Computed values

Mg3IrO6 (R-3) was studied in r2SCAN, where its effective density of valence states at 300 K equals 5.7e+20 per cm³, its distance to the next valence band of its spin equals 0.00 eV and its distance to the valence top of the other spin equals 0.14 eV.
Within r2SCAN, NiPt3Zn (C2/m) is found to have a quadrupole coupling size (Zn) of 5.17 MHz and a highest NQR line (Zn) of 1.55 MHz.
Within r²SCAN with HSE06 band edges, a substitutional Cr impurity at the Hf site in Hf3O3N2 (Cmcm) (8f site at (0, 0.14, 0.56)) is found to have a zero phonon line (electron capture at charge 0) of 2.83 eV, a relaxation energy (electron capture at charge 0) of 1.01 eV, a mean phonon energy (electron capture at charge 0) of 70 meV, a lower bound on the Huang Rhys factor (electron capture at charge 0) of 14.4, a classical barrier to nonradiative capture (electron capture at charge 0) of 0.82 eV and an emission peak if radiative (electron capture at charge 0) of 1.82 eV.
Within HSE06, Li2CeN2 (P-3m1) is found to have a calculated band gap of 2.71 eV.
Within r2SCAN, Au3In (Pmmn) ((001) in-plane biaxial strain of +2.25%, no out-of-plane cell relaxation) (remark: doubtful) is found to have an energy relative to the unstrained cell of 15.39 meV/atom.
Within r²SCAN+rVV10, FrRaNbS4 (P21/m) is found to have an energy above hull of 0.0 meV/atom, a density of 4.82 g/cm³ and a formation energy with spin-orbit coupling of -1.659 eV/atom.
Within the study of a defect (r²SCAN, along one configuration coordinate), a substitutional Co impurity at the Si site in Ag2CdSiTeS3 (Cm) is found to have a width of the defect's emission band at half its height, at 300 K of 0.19 eV.
Ti4C2S (Cmcm) was studied in r2SCAN, where its field gradient Vzz (C) equals -0.57 ×10²¹ V/m², its field gradient's asymmetry (C) equals 0.68, its field gradient Vzz (S) equals 3.96 ×10²¹ V/m², its field gradient's asymmetry (S) equals 0.73, its quadrupole coupling size (S) equals 6.65 MHz and its highest NQR line (S) equals 3.61 MHz.
Within PBEsol, Zr3Sn (P63/mmc) is found to have a volume of 21.5 Å³/atom. Measurements on Zr3Sn (Pm-3n) find a volume of 22.31 Å³/atom (diffraction).
RbKGeBr4 (I4mm) was studied in r²SCAN+rVV10, where its quadrupole coupling size (K) equals 1.27 MHz, its highest NQR line (K) equals 0.635 MHz, its field gradient Vzz (Ge) equals 0.83 ×10²¹ V/m², its field gradient's asymmetry (Ge) equals 0.00, its quadrupole coupling size (Ge) equals 3.93 MHz and its highest NQR line (Ge) equals 0.655 MHz.
Cs3Cd2Br7 (I4/mmm) was studied in r²SCAN+rVV10, where its volume equals 35.8 Å³/atom.
Within PET-MAD-S 1.6 (machine-learned potential), Tl2MgF4 (I4/mmm) is found to have a lowest optical phonon at the zone centre (negative if imaginary) of 36.92 cm⁻¹.